Calculated properties

With r²SCAN, we obtain for LuURh₂ in No. 225 a theoretical density of 13.12 g/cm3, an E_coh of 5.85 eV per atom and a density of states at the Fermi level of 0.974 per eV per atom.
With r²SCAN+U, we obtain for CsMoCl3 in C2/c a theoretical density of 3.51 g/cm3 and an energy relative to the most stable decomposition products of 120 meV/atom.
With GGA-PBEsol, we obtain for ordered Ga₀.₂₅Al₀.₇₅As in No. 215 an atomic volume of 23.0 Å³/atom.
Calculations on Ca₂N in No. 166 with PET-OMAD-S (machine-learned potential) (remark: without LO-TO splitting) yield an ω_max(Γ) of 405 cm⁻¹.
Calculations on Ho₃NiAl₃Si₂ in No. 189 with GGA-PBE yield a theoretical density of 6.83 g/cm3, an energy relative to the most stable decomposition products of -27 meV/atom and a density of states at the Fermi level of 0.42 per eV per atom.
With PET-OMat-S (machine-learned potential), we obtain for ordered Li₂Se₀.₇₅S₀.₂₅ in No. 221 an E_form of -1.29 eV per atom.
Experiment gives CdIn2Te4 (I-4) a volume of 34.10 Å³/atom (diffraction). Calculations on defect chalcopyrite CdIn₂Te₄ with PBE+D4 yield an atomic volume of 35.0 Å³/atom.
Calculations on ordered CdTe₀.₂₅Se₀.₇₅ in No. 8 with PET-OMAD-S (machine-learned potential) yield an atomic volume of 29.6 Å³/atom.
With r²SCAN, we obtain for AlCu in P63/mmc a basal-plane ρλ of 13.38 10⁻¹⁶ Ω m² and a ρλ product along [001] of 11.84 10⁻¹⁶ Ω m².
With r²SCAN+rVV10, we obtain for YFeSi in P4/nmm (no spin) a theoretical density of 5.50 g/cm3, an E_coh of 5.20 eV per atom and a density of states at the Fermi level of 0.771 per eV per atom.
With r²SCAN, we obtain for KNaSeF₆ in No. 11 a magnetization M of 0.00 μ_B/atom.
Experimentally, ThOSe (P4/nmm) has a volume of 19.10 Å³/atom (diffraction). Calculations on ThOSe in No. 129 with HSE06 yield an atomic volume of 19.0 Å³/atom.
With r²SCAN, we obtain for Sr₂Ca₉O₁₁ in No. 2 a hole self-trapping energy of 0.41 eV and an energy of the self-trapped hole level above the valence band maximum of 1.13 eV.
With LDA, we obtain for ordered Sn₀.₂₅Si₀.₇₅ in No. 156 (cell parameters taken from GeSi₃) (remark: doubtful) a D(E) averaged from about 0.2 eV below to about 0.2 eV above EF of 0.089 states/eV per atom.
Calculations on ordered Hf₀.₇₅Ti₀.₂₅S₀.₂₅Se₁.₇₅ in No. 8 with PBE+D3(BJ) yield an a-axis lattice constant of 11.99 Å, a cell parameter along the b axis of 7.295 Å, a c-axis length of 8.705 Å, a theoretical density of 7.025 g/cm3, a mean nearest-neighbour (NN) spacing of 2.563 Å and a ∠(a, c) of the conventional cell of 133.5 degrees.
With r²SCAN, we obtain for Cs₂HfF₆ in No. 225 an E_form of -3.69 eV per atom.
Calculations on CsK2Cu3As2 in R-3m with GGA-PBE yield an atomic volume of 27.0 Å³/atom.
With GGA-PBEsol, we obtain for zinc-blende GaSb in No. 216 an atomic volume of 28.6 Å³/atom.
With r²SCAN, we obtain for Na₇Pd₃As₂ in No. 164 a theoretical density of 3.32 g/cm3, an energy relative to the most stable decomposition products of 61 meV/atom, an E_coh of 2.50 eV per atom and a density of states at the Fermi level of 0.30 per eV per atom.
Calculations on ordered Mg₂.₅Zn₀.₅Ga₀.₅Al₁.₅O₆ in No. 8 with r²SCAN+D3(BJ)-ATM (remark: doubtful: it includes the strain energy of another functional's geometry) yield an energy of mixing ΔE_mix (reference states: Zn₆GaAl₃O₁₂ and Mg₆GaAl₃O₁₂, both in space group Cm) of -0.204 meV/atom.
With G0W0 with spin-orbit coupling, we obtain for Rb2MgSiS4 in C2 a computed electronic band gap of 5.39 eV.
Calculations on SrAu2O2 in I41/amd with HSE06 yield a computed electronic band gap of 2.22 eV.
Measurements on unstrained AlAs (F-43m) find a bulk modulus of 78.1 GPa. Calculations on zinc-blende AlAs in No. 216 (uniaxial strain ε = +1% along [111]) with GGA-PBEsol yield a bulk elastic modulus of 70 GPa.
As measured, unstrained SrTe (rock-salt, Fm-3m) has a density of 4.83 g/cm³. Calculations on B1 SrTe (ε_biax = +1.6% in the (001) plane) with GGA-PBEsol yield a theoretical density of 4.804 g/cm3, a mean nearest-neighbour (NN) spacing of 3.295 Å, a shortest Te–X distance (X in the first shell) of 3.295 Å, a distance from Te to its farthest first-shell neighbor of 3.360 Å and a perpendicular strain ε⊥ along the (001) normal of -0.384 %.